Calculated properties

hexagonal YNi$_{2}$Be$_{3}$ in P6/mmm | r2SCAN+rVV10 | V/N: 12.1 Å^3/atom
TlSnAs in P3m1 | r2SCAN meta-GGA | V/N: 28.9 Å^3/atom
trigonal Ta$_{2}$VCN$_{2}$ in P3m1 | DFT (PBE) | V/N: 10.4 Å^3/atom
Rb2SiF6 in P-3m1, no spin | r2SCAN meta-GGA | V/N: 14.9 Å^3/atom
Nowotny–Juza LiZnAs, external pressure of 12 GPa | PBEsol+D3 | V/N: 14.5 Å^3/atom
tetragonal CaNi$_{2}$P$_{2}$ in I4/mmm | PET-OMAD-S (machine-learned potential) | V/N: 13.8 Å^3/atom
cubic BN in F$\bar{4}$3m, -1.5% equibiaxial strain in (001) | DFT (PBE) | V/N: 5.9 Å^3/atom [experimental value: unstrained BN (F-43m): volume = 5.91 Å³/atom (diffraction)]
hexagonal YAuSb in P6$_{3}$/mmc | r2SCAN meta-GGA | V/N: 24.6 Å^3/atom
rhombohedral GaSn$_{3}$F$_{9}$ in R$\bar{3}$ | r2SCAN+rVV10 | V/N: 16.1 Å^3/atom
YBiCl6 in P21/m | r2SCAN+rVV10 | V/N: 24.1 Å^3/atom
Ir, external pressure of 2.5 GPa | rev-vdW-DF2 | V/N: 14.3 Å^3/atom [experimental value: Ir (Fm-3m) at ambient pressure: volume = 14.15 Å³/atom (diffraction)]
monoclinic MgPtS$_{2}$ in C2/m | r2SCAN+rVV10 | V/N: 18.3 Å^3/atom
galena (PbS) in Fm$\bar{3}$m | DFT-LDA | V/N: 24.5 Å^3/atom [experimental value: volume = 26.06 Å³/atom (250 K, diffraction)]
CdHgS2 in P3m1, at 6 GPa | Stillinger-Weber (force field) | V/N: 23.0 Å^3/atom
rock-salt TaC | DFT (PBE) | V/N: 11.2 Å^3/atom [experimental value: volume = 11.04 Å³/atom (diffraction)]
trigonal ZnMn$_{2}$O$_{3}$ in P3m1 | r2SCAN meta-GGA | V/N: 12.5 Å^3/atom